Calculations on hexagonal WPo3O9 (space group P6_3) with r2SCAN+rVV10 (remark: without LO-TO splitting) yield an ω_max(Γ) of 800 cm-1. With HSE06 hybrid DFT, we obtain for monoclinic Na3SnS3 (space group C2/m) a calculated E_g (direct) of 3.12 eV. Calculations on tetragonal FeGa2O4 (space group I4_1/amd) with r2SCAN+rVV10 yield a density of 5.90 g/cm^3, an energy above the lowest-energy combination of other phases of 49 meV per atom and an atomisation energy per atom of 5.10 eV/atom. With r2SCAN meta-GGA, we obtain for tetragonal CaMgBi2 (space group P4/nmm) a density of 6.68 g/cm^3, an energy above the lowest-energy combination of other phases of 38 meV per atom, an atomisation energy per atom of 2.73 eV/atom and a DOS at the Fermi level of 0.23 per eV per atom. Calculations on TmLuF6 (space group P-6) with r2SCAN meta-GGA yield a volume per atom of 12.6 Å³ per atom. With DFT-LDA, we obtain for Pt a volume per atom of 14.7 Å³ per atom. Experiment gives it a volume of 15.08 Å³/atom (diffraction). Calculations on anti-Ruddlesden-Popper Ba4Sb2O (space group I4/mmm) with r2SCAN meta-GGA yield a volume per atom of 36.5 Å³ per atom. In the lab, it shows a volume of 33.55 Å³/atom (diffraction). Calculations on orthorhombic WMo2O9 (space group Amm2) with r2SCAN+D4 yield a density of 5.48 g/cm^3, an energy above the lowest-energy combination of other phases of 64 meV per atom and a DOS at the Fermi level of 0.07 per eV per atom. With r2SCAN meta-GGA, we obtain for cubic Ca2PtTl (space group Fm-3m) a magnetic moment per atom of 0.00 μB per atom. With r2SCAN+rVV10, we obtain for trigonal TlYSnCl6 (space group P3) a formation energy per atom of -1.88 eV/atom. With r2SCAN+rVV10, we obtain for monoclinic LiBaBS3 (space group P2_1/c) a calculated E_g of 2.40 eV. With r2SCAN meta-GGA, we obtain for MgTi2NH (space group R3m) an energy above the lowest-energy combination of other phases of 106 meV per atom and a DOS at the Fermi level of 0.40 per eV per atom. Calculations on chalcopyrite-type ZnSiP2 with LAK yield a density of 3.32 g/cm^3 and an energy above the lowest-energy combination of other phases of -147 meV per atom. Experimentally, it has a density of 3.39 g/cm³ (X-ray). With a learned potential, on a structure that the potential relaxed and DFT didn't, we obtain for rhombohedral BiAlSe3 (space group R3c) an equilibrium volume V_0 from ML force field relaxation only (no DFT relaxation) of 24.35 Å³ per atom, a MLIP formation energy (MLIP-relaxed structure, no DFT relaxation) of -0.567 eV/atom and a ΔE_MLIP vs. competing phases (MLIP-relaxed, not DFT-relaxed) of 123 meV per atom. Calculations on orthorhombic SrCu2O3 (space group Cmmm) (at 4.5 GPa) with DFT (PBEsol) yield a volume per atom of 12.4 Å³ per atom. With DFT (PBE), we obtain for tetragonal UBe2Ge2 (space group I4/mmm) a formation energy per atom of -0.09 eV/atom. Calculations on tetragonal LuSF (space group P4/nmm) (temperature: 300) with r2SCAN meta-GGA yield a four-phonon (4ph) share of scattering among the phonons responsible for heat transport at room temperature from the Peierls–Boltzmann equation in r2SCAN of 7 % and a phonon MFP at 50% of cumulative κ_L at room temperature from the Boltzmann transport equation with r2SCAN of 17.0 nm. Calculations on monoclinic TiVBr4 (space group P2/m) with r2SCAN+U+rVV10 yield a density of 4.39 g/cm^3 and an energy above the lowest-energy combination of other phases of 1 meV per atom. Calculations on cubic Ta3Co2Be (space group Fd-3m) with r2SCAN meta-GGA yield a density of 13.53 g/cm^3, an energy above the lowest-energy combination of other phases of 94 meV per atom, an atomisation energy per atom of 6.34 eV/atom and a DOS at the Fermi level of 0.60 per eV per atom. Calculations on trirutile Bi2MgO6 with r2SCAN meta-GGA yield a magnetic moment per atom of 0.00 μB per atom. Calculations on orthorhombic SmScO3 (space group Pnma) with r2SCAN meta-GGA (remark: without LO-TO splitting) yield an ω_max(Γ) of 668 cm-1. As measured, it has a highest zone-centre phonon of 665 cm⁻¹ (295 K, polarized Raman). Calculations on trigonal CaMg6ZrB4 (space group P3m1) with r2SCAN meta-GGA yield a hyperbolic bandwidth of 0.00 eV, a CIELAB chroma C*_ab of 2, a lightness L* of 89, an a* value of -1, a b* value of 2 and a minimum plasma energy over polarizations of 1.43 eV. Calculations on orthorhombic KCrCl3 (space group Pnma) with r2SCAN+U yield a magnetic moment per atom of 0.80 μB per atom. Calculations on cubic AcRhH3 (space group Pm-3m) with isotropic Eliashberg theory in PBEsol yield a T_c (isotropic Migdal–Eliashberg) of 2.9 K. With DFT-LDA, we obtain for a neutral In-on-Ni antisite defect (InNi) in trigonal Ni2In3 (space group P-3m1) (30-atom cell, Ni-rich) (remark: doubtful) an energy of formation of 2.20 eV. With HSE06 with spin-orbit coupling, we obtain for rock-salt PbTe a HSE06+SOC band gap of 0.19 eV and a signed inversion gap at the HSE06 level (positive if normal, negative if inverted) of 0.19 eV. Calculations on rock-salt CsF (space group Fm-3m) with DFT (PBEsol) yield an isotropic shear modulus μ (Hill approximation) of 10.94 GPa, a Young's modulus (Voigt–Reuss–Hill average) of 28.80 GPa, a C11 of 50.41 GPa, a C12 of 13.89 GPa and a C44 of 7.67 GPa. As measured, it has a shear modulus of 9.61 GPa (NaCl structure, polycrystal, 298 K, Voigt-Reuss-Hill average of single-crystal constants, from single-crystal elastic constants), a Young's modulus of 25.41 GPa (NaCl structure, polycrystal, 298 K, Voigt-Reuss-Hill average of single-crystal constants, from single-crystal elastic constants), a C11 of 44.06 GPa (NaCl structure), a C12 of 13.8 GPa (NaCl structure) and a C44 of 7.03 GPa (NaCl structure, single crystal, 298 K, adiabatic, ultrasonic). Calculations on rhombohedral CdHgTe2 (space group R3m) with HSE06 hybrid DFT yield a calculated E_g of 0.30 eV. Calculations on tetragonal AgAuF4 (space group I4/mcm) with r2SCAN meta-GGA yield a density of 7.17 g/cm^3, an energy above the lowest-energy combination of other phases of -87 meV per atom and an atomisation energy per atom of 2.93 eV/atom. Calculations on a barrier layer of 2 nm TiN whose Σ5(210) grain boundaries are stuffed with zirconium and sulfur with PBE with saddles yield a base-10 logarithm of the lifetime in hours of 3.83, an energy of solution of a Cu atom of 1.37 eV, an energy barrier for Cu migration of 0.444 eV and a grain boundary energy of 0.252 J m⁻². Calculations on hexagonal WAl5 (space group P6_322) with DFT (PBEsol) yield a resistivity of a square wire of width 8 nm at room temperature of 35.0 μΩ-cm. With r2SCAN+rVV10, we obtain for trigonal PbBr2 (space group P-3m1) a density of 5.76 g/cm^3, an energy above the lowest-energy combination of other phases of 40 meV per atom and an atomisation energy per atom of 3.02 eV/atom. Measurements on PbBr2 (Pnma) find a density of 6.66 g/cm³ (298 K) and a cohesive energy of 2.42 eV per atom (heats of formation).